{"compound": "GeSi2N4", "space_group": "Cc, no. 9", "method": "DFT (r2SCAN)", "mean atomic volume [Å3/atom]": 11}
{"compound": "Zn2GeSiP4", "space_group": "I-4, no. 82", "method": "optB88-vdW", "mean atomic volume [Å3/atom]": 20}
{"compound": "HfTiZn2In", "space_group": "Amm2", "method": "DFT (r2SCAN)", "mean atomic volume [Å3/atom]": 17}
{"compound": "TaO", "space_group": "R-3m, no. 166", "system": "at 16 GPa", "method": "MACE-MPA-0 (machine-learned potential)", "mean atomic volume [Å3/atom]": 11, "measured": "TaO (Fm-3m) at ambient pressure: volume 10.50 Å³/atom (diffraction)"}
{"compound": "Y4AsP2Se", "space_group": "P2/m", "system": "-0.75% biaxial strain in the (001) plane", "method": "hybrid DFT (HSE06)", "mean atomic volume [Å3/atom]": 23}
{"compound": "Ta4Pt2CoNiCu4Al4", "space_group": "I-42m", "method": "HSEsol", "mean atomic volume [Å3/atom]": 14}
{"compound": "Li3Mn2PaSe6", "space_group": "C2/m, no. 12", "method": "DFT (r2SCAN)", "mean atomic volume [Å3/atom]": 21}
{"compound": "C7H5BrO2", "space_group": "C2/c, no. 15", "method": "r²SCAN+rVV10", "mean atomic volume [Å3/atom]": 11}